Calculations on SrMn2H6 [Fd-3m] with r²SCAN yield a calculated density of 4.28 g/cm³, an energy relative to competing phases of 75 meV atom⁻¹, a cohesive energy of the solid of 2.72 eV/atom and a density of states at the Fermi energy of 0.29 per eV per atom. Calculations on TmAu3 [Cmcm] with PBE yield a calculated density of 16.02 g/cm³, an energy relative to competing phases of 24 meV atom⁻¹ and a density of states at the Fermi energy of 0.39 per eV per atom. With PBEsol, we obtain for C49 HfSi2 [#63] a calculated density of 8.172 g/cm³, an average nearest-neighbor distance of 2.554 Å, an a-axis length of 3.653 Å, a length of lattice vector b of 14.36 Å, a c lattice constant of 3.637 Å and an avg. NN distance at the Hf site (10 neighbors) of 2.764 Å. In experiments on HfSi2 (Cmcm), the density is 8030 kg/m³, or 8.03 g/cm³ (C49) and a = 3.677, b = 14.55, c = 3.649 Å (X-ray diffraction, on the paper's own axes). With r²SCAN+rVV10, we obtain for cubic elpasolite Cs2KYF6 a calculated density of 4.11 g/cm³ and an energy relative to competing phases of -22 meV atom⁻¹.